Simulation summary

According to PET-OMAD-S (machine-learned potential), PdP2 (space group C2/c) has a lowest optical phonon at the zone centre (negative if imaginary) of 121.0 cm⁻¹, a mean linear thermal expansion coefficient at 300 K of 4.773 10⁻⁶/K, a mean Grüneisen parameter at 300 K of 0.683, a heat capacity at constant pressure at 300 K of 63.57 J/(mol K) and an entropy at 298.15 K of 70.47 J/(mol K). At the DFT (PBEsol) level, hcp Pb (space group P63/mmc) (started as hcp) shows a lowest optical phonon at the zone centre (negative if imaginary) of 27.35 cm⁻¹, a mean linear thermal expansion coefficient at 300 K of 25.46 10⁻⁶/K, a thermal expansion coefficient across the c axis at 300 K of 27.40 10⁻⁶/K, a thermal expansion coefficient along the c axis at 300 K of 21.60 10⁻⁶/K, a mean Grüneisen parameter at 300 K of 2.621 and a heat capacity at constant pressure at 300 K of 26.70 J/(mol K). When Pb (Fm-3m) is measured, the linear thermal expansion coefficient is 29 10⁻⁶/K (at STP), the Grüneisen parameter is 2.77 (293 K) and the heat capacity is 26.7 J/(mol K) (labelled c_v). When Pb (fcc, Fm-3m) is measured, the linear thermal expansion coefficient is 29 10⁻⁶/K (273 to 373 K). When Pb (phase not stated) is measured, the linear thermal expansion coefficient is 29 10⁻⁶/K (273 to 373 K, mean coefficient). According to DFT (PBEsol), rhombohedral CsIO3 (space group R3m) has a lowest optical phonon at the zone centre (negative if imaginary) of 81.04 cm⁻¹, a mean linear thermal expansion coefficient at 300 K of 41.46 10⁻⁶/K, a thermal expansion coefficient across the c axis at 300 K of 40.18 10⁻⁶/K, a thermal expansion coefficient along the c axis at 300 K of 44.01 10⁻⁶/K, a mean Grüneisen parameter at 300 K of 1.655 and a heat capacity at constant pressure at 300 K of 110.35 J/(mol K). At the DFT (r2SCAN) level, Nb3W5 (space group Im-3m) shows a lowest optical phonon at the zone centre (negative if imaginary) of 141.2 cm⁻¹, a mean linear thermal expansion coefficient at 300 K of 5.005 10⁻⁶/K, a mean Grüneisen parameter at 300 K of 1.662, a heat capacity at constant pressure at 300 K of 191.28 J/(mol K) and an entropy at 298.15 K of 251.28 J/(mol K). At the PET-OMAD-S (machine-learned potential) level, rhombohedral AgBa2P (space group R-3m) shows a lowest optical phonon at the zone centre (negative if imaginary) of 57.01 cm⁻¹, a mean linear thermal expansion coefficient at 300 K of 15.54 10⁻⁶/K, a mean Grüneisen parameter at 300 K of 1.012, a heat capacity at constant pressure at 300 K of 98.92 J/(mol K) and an entropy at 298.15 K of 198.60 J/(mol K). According to DFT (PBEsol), AgAl3 (space group Cmcm) has a lowest optical phonon at the zone centre (negative if imaginary) of 70.70 cm⁻¹, a mean linear thermal expansion coefficient at 300 K of 19.72 10⁻⁶/K, a mean Grüneisen parameter at 300 K of 2.272, a heat capacity at constant pressure at 300 K of 97.76 J/(mol K) and an entropy at 298.15 K of 131.28 J/(mol K). At the DFT (PBEsol) level, tetragonal AgAl3As2Te2 (space group P-4m2) shows a lowest optical phonon at the zone centre (negative if imaginary) of 31.65 cm⁻¹, a mean linear thermal expansion coefficient at 300 K of 4.571 10⁻⁶/K, a mean Grüneisen parameter at 300 K of 0.567, a heat capacity at constant pressure at 300 K of 183.76 J/(mol K) and an entropy at 298.15 K of 277.92 J/(mol K). According to PET-OMAD-S (machine-learned potential), monoclinic Ge3HfO8 (space group C2/m) has a lowest optical phonon at the zone centre (negative if imaginary) of 73.11 cm⁻¹, a mean linear thermal expansion coefficient at 300 K of 4.357 10⁻⁶/K, a mean Grüneisen parameter at 300 K of 0.956, a heat capacity at constant pressure at 300 K of 218.9 J/(mol K) and an entropy at 298.15 K of 198.0 J/(mol K). According to PET-OMAD-S (machine-learned potential), LiNbO3-type MgTiO3 (space group R3c) has a lowest optical phonon at the zone centre (negative if imaginary) of 221.0 cm⁻¹, a mean linear thermal expansion coefficient at 300 K of 10.95 10⁻⁶/K, a mean Grüneisen parameter at 300 K of 1.774, a heat capacity at constant pressure at 300 K of 94.75 J/(mol K) and an entropy at 298.15 K of 76.35 J/(mol K). Experiment gives MgTiO3 (R-3) a linear thermal expansion coefficient of 9.2 10⁻⁶/K (313 to 673 K, commercial dielectric ceramic grade). Experiment gives MgTiO3 (geikielite, R-3) a heat capacity of 91.9 J/(mol K) (298.15 K). Experiment gives MgTiO3 (geikielite, rhombohedral, R-3) a standard entropy of 17.82 cal/(mol K) (298 K). According to DFT (PBEsol), tetragonal Cd4SSe2Te (space group P-4m2) has a lowest optical phonon at the zone centre (negative if imaginary) of 27.75 cm⁻¹, a mean linear thermal expansion coefficient at 300 K of 4.474 10⁻⁶/K, a mean Grüneisen parameter at 300 K of 0.494, a heat capacity at constant pressure at 300 K of 191.92 J/(mol K) and an entropy at 298.15 K of 340.72 J/(mol K). According to DFT (r2SCAN), cubic AgAuInY (space group F-43m) has a lowest optical phonon at the zone centre (negative if imaginary) of 76.74 cm⁻¹, a mean linear thermal expansion coefficient at 300 K of 16.98 10⁻⁶/K, a mean Grüneisen parameter at 300 K of 2.454, a heat capacity at constant pressure at 300 K of 102.32 J/(mol K) and an entropy at 298.15 K of 191.52 J/(mol K). According to DFT (r2SCAN), cubic AgLuMg2 (space group F-43m) has a lowest optical phonon at the zone centre (negative if imaginary) of 98.11 cm⁻¹, a mean linear thermal expansion coefficient at 300 K of 18.18 10⁻⁶/K, a mean Grüneisen parameter at 300 K of 1.726, a heat capacity at constant pressure at 300 K of 98.76 J/(mol K) and an entropy at 298.15 K of 155.52 J/(mol K). At the DFT (PBEsol) level, cubic AsAuCaSr (space group F-43m) shows a lowest optical phonon at the zone centre (negative if imaginary) of 64.77 cm⁻¹, a mean linear thermal expansion coefficient at 300 K of 17.94 10⁻⁶/K, a mean Grüneisen parameter at 300 K of 1.726, a heat capacity at constant pressure at 300 K of 100.00 J/(mol K) and an entropy at 298.15 K of 181.24 J/(mol K). According to DFT (PBEsol), Ca2BiI (space group R-3m) has a lowest optical phonon at the zone centre (negative if imaginary) of 46.31 cm⁻¹, a mean linear thermal expansion coefficient at 300 K of 26.08 10⁻⁶/K, a thermal expansion coefficient across the c axis at 300 K of 22.44 10⁻⁶/K, a thermal expansion coefficient along the c axis at 300 K of 33.36 10⁻⁶/K, a mean Grüneisen parameter at 300 K of 1.726 and a heat capacity at constant pressure at 300 K of 101.16 J/(mol K). At the DFT (r2SCAN) level, γ-titanium aluminide (TiAl) (space group P4/mmm) shows a lowest optical phonon at the zone centre (negative if imaginary) of 279.9 cm⁻¹, a mean linear thermal expansion coefficient at 300 K of 8.638 10⁻⁶/K, a mean Grüneisen parameter at 300 K of 1.347, a heat capacity at constant pressure at 300 K of 45.74 J/(mol K) and an entropy at 298.15 K of 47.14 J/(mol K). When TiAl (δ) is measured, the standard entropy is 52.3 J/(mol K) (298 K). When TiAl (L1_0, P4/mmm) is measured, the linear thermal expansion coefficient is 11 10⁻⁶/K. At the DFT (r2SCAN) level, tetragonal Ga2MgZr (space group P4/mmm) shows a lowest optical phonon at the zone centre (negative if imaginary) of 128.2 cm⁻¹, a mean linear thermal expansion coefficient at 300 K of 12.70 10⁻⁶/K, a thermal expansion coefficient across the c axis at 300 K of 15.33 10⁻⁶/K, a thermal expansion coefficient along the c axis at 300 K of 7.436 10⁻⁶/K, a mean Grüneisen parameter at 300 K of 1.613 and a heat capacity at constant pressure at 300 K of 95.92 J/(mol K). At the DFT (r2SCAN) level, tetragonal As2CdPb (space group P-4m2) shows a lowest optical phonon at the zone centre (negative if imaginary) of 37.26 cm⁻¹, a mean linear thermal expansion coefficient at 300 K of 5.460 10⁻⁶/K, a mean Grüneisen parameter at 300 K of 0.603, a heat capacity at constant pressure at 300 K of 96.84 J/(mol K) and an entropy at 298.15 K of 174.28 J/(mol K). At the PET-OMAD-S (machine-learned potential) level, tetragonal Al4CaRhSi2 (space group P4/mmm) shows a lowest optical phonon at the zone centre (negative if imaginary) of 111.0 cm⁻¹, a mean linear thermal expansion coefficient at 300 K of 12.92 10⁻⁶/K, a mean Grüneisen parameter at 300 K of 1.607, a heat capacity at constant pressure at 300 K of 181.60 J/(mol K) and an entropy at 298.15 K of 207.28 J/(mol K). According to PET-OMAD-S (machine-learned potential), ullmannite-type BiIrTe has a lowest optical phonon at the zone centre (negative if imaginary) of 70.38 cm⁻¹, a mean linear thermal expansion coefficient at 300 K of 8.147 10⁻⁶/K, a mean Grüneisen parameter at 300 K of 1.636, a heat capacity at constant pressure at 300 K of 73.08 J/(mol K) and an entropy at 298.15 K of 115.98 J/(mol K). According to DFT (PBEsol), cubic platinum(IV) sulfide (PtS2) (space group Fd-3m) has a lowest optical phonon at the zone centre (negative if imaginary) of 89.16 cm⁻¹, a mean linear thermal expansion coefficient at 300 K of 3.518 10⁻⁶/K, a mean Grüneisen parameter at 300 K of 0.326, a heat capacity at constant pressure at 300 K of 65.61 J/(mol K) and an entropy at 298.15 K of 76.20 J/(mol K). When PtS2 (Cd(OH)2 type, P-3m1) is measured, the linear thermal expansion coefficient is 37 10⁻⁶/K (powder, along c, 293 to 523 K, high-temperature X-ray diffraction). When PtS2 (P-3m1) is measured, the heat capacity is 65.91 J/(mol K) (298.15 K, evaluated compilation) and the standard entropy is 74.7 J/(mol K) (298 K). At the PET-OMAD-S (machine-learned potential) level, trigonal Al3Pt2 (space group P-3m1) shows a lowest optical phonon at the zone centre (negative if imaginary) of 111.5 cm⁻¹, a mean linear thermal expansion coefficient at 300 K of 10.26 10⁻⁶/K, a mean Grüneisen parameter at 300 K of 1.969, a heat capacity at constant pressure at 300 K of 115.05 J/(mol K) and an entropy at 298.15 K of 147.55 J/(mol K). At the DFT (r2SCAN) level, cubic AuCaPSr (space group F-43m) shows a lowest optical phonon at the zone centre (negative if imaginary) of 80.25 cm⁻¹, a mean linear thermal expansion coefficient at 300 K of 18.03 10⁻⁶/K, a mean Grüneisen parameter at 300 K of 1.789, a heat capacity at constant pressure at 300 K of 99.32 J/(mol K) and an entropy at 298.15 K of 169.88 J/(mol K). According to DFT (r2SCAN), Ca2AuAg (space group P4/mmm) has a lowest optical phonon at the zone centre (negative if imaginary) of 33.30 cm⁻¹, a mean linear thermal expansion coefficient at 300 K of 22.23 10⁻⁶/K, a mean Grüneisen parameter at 300 K of 1.896, a heat capacity at constant pressure at 300 K of 102.64 J/(mol K) and an entropy at 298.15 K of 185.80 J/(mol K). According to DFT (PBEsol), Pd3In (space group Pm-3m) has a lowest optical phonon at the zone centre (negative if imaginary) of 125.4 cm⁻¹, a mean linear thermal expansion coefficient at 300 K of 12.03 10⁻⁶/K, a mean Grüneisen parameter at 300 K of 2.399, a heat capacity at constant pressure at 300 K of 100.76 J/(mol K) and an entropy at 298.15 K of 153.32 J/(mol K). At the DFT (PBEsol) level, hexagonal dihafnium sulfide (Hf2S) (space group P63/mmc) shows a lowest optical phonon at the zone centre (negative if imaginary) of 74.99 cm⁻¹, a mean linear thermal expansion coefficient at 300 K of 6.411 10⁻⁶/K, a thermal expansion coefficient across the c axis at 300 K of 5.216 10⁻⁶/K, a thermal expansion coefficient along the c axis at 300 K of 8.801 10⁻⁶/K, a mean Grüneisen parameter at 300 K of 1.337 and a heat capacity at constant pressure at 300 K of 70.80 J/(mol K). At the PET-OMAD-S (machine-learned potential) level, monoclinic Al2N4ScY (space group P2/m) shows a lowest optical phonon at the zone centre (negative if imaginary) of 114.6 cm⁻¹, a mean linear thermal expansion coefficient at 300 K of 10.80 10⁻⁶/K, a mean Grüneisen parameter at 300 K of 2.172, a heat capacity at constant pressure at 300 K of 153.44 J/(mol K) and an entropy at 298.15 K of 128.72 J/(mol K). According to DFT (r2SCAN), orthorhombic Pt3Rh (space group Pmmm) has a lowest optical phonon at the zone centre (negative if imaginary) of 78.01 cm⁻¹, a mean linear thermal expansion coefficient at 300 K of 8.832 10⁻⁶/K, a mean Grüneisen parameter at 300 K of 2.605, a heat capacity at constant pressure at 300 K of 102.96 J/(mol K) and an entropy at 298.15 K of 157.32 J/(mol K). At the PET-OMAD-S (machine-learned potential) level, Cu2AgAlS4 (space group I-42m) shows a lowest optical phonon at the zone centre (negative if imaginary) of 65.52 cm⁻¹, a mean linear thermal expansion coefficient at 300 K of 2.068 10⁻⁶/K, a mean Grüneisen parameter at 300 K of 0.256, a heat capacity at constant pressure at 300 K of 179.36 J/(mol K) and an entropy at 298.15 K of 245.68 J/(mol K). At the DFT (PBEsol) level, orthorhombic Al2TaTi (space group Pmmm) shows a lowest optical phonon at the zone centre (negative if imaginary) of 91.70 cm⁻¹, a mean linear thermal expansion coefficient at 300 K of 8.054 10⁻⁶/K, a mean Grüneisen parameter at 300 K of 1.460, a heat capacity at constant pressure at 300 K of 92.40 J/(mol K) and an entropy at 298.15 K of 107.20 J/(mol K). According to DFT (PBEsol), rhombohedral AlGaSe3 (space group R32) has a lowest optical phonon at the zone centre (negative if imaginary) of 69.72 cm⁻¹, a mean linear thermal expansion coefficient at 300 K of 11.50 10⁻⁶/K, a mean Grüneisen parameter at 300 K of 1.421, a heat capacity at constant pressure at 300 K of 118.95 J/(mol K) and an entropy at 298.15 K of 169.30 J/(mol K). According to PET-OMAD-S (machine-learned potential), SnPtS4 (space group Imma) has a lowest optical phonon at the zone centre (negative if imaginary) of 57.46 cm⁻¹, a mean linear thermal expansion coefficient at 300 K of 3.040 10⁻⁶/K, a mean Grüneisen parameter at 300 K of 0.225, a heat capacity at constant pressure at 300 K of 134.46 J/(mol K) and an entropy at 298.15 K of 168.18 J/(mol K). At the DFT (r2SCAN) level, FeAs2 (space group Pnnm) (at 8 GPa) shows a lowest optical phonon at the zone centre (negative if imaginary) of 140.1 cm⁻¹, a mean linear thermal expansion coefficient at 300 K of 6.064 10⁻⁶/K, a mean Grüneisen parameter at 300 K of 1.322, a heat capacity at constant pressure at 300 K of 66.69 J/(mol K) and an entropy at 298.15 K of 71.16 J/(mol K). In the lab, FeAs2 (Pnnm) at ambient pressure shows a heat capacity of 17.8 cal/(mol K) (283 to 373 K) and a standard entropy of 80.1 J/(mol K) (298.15 K, evaluated compilation).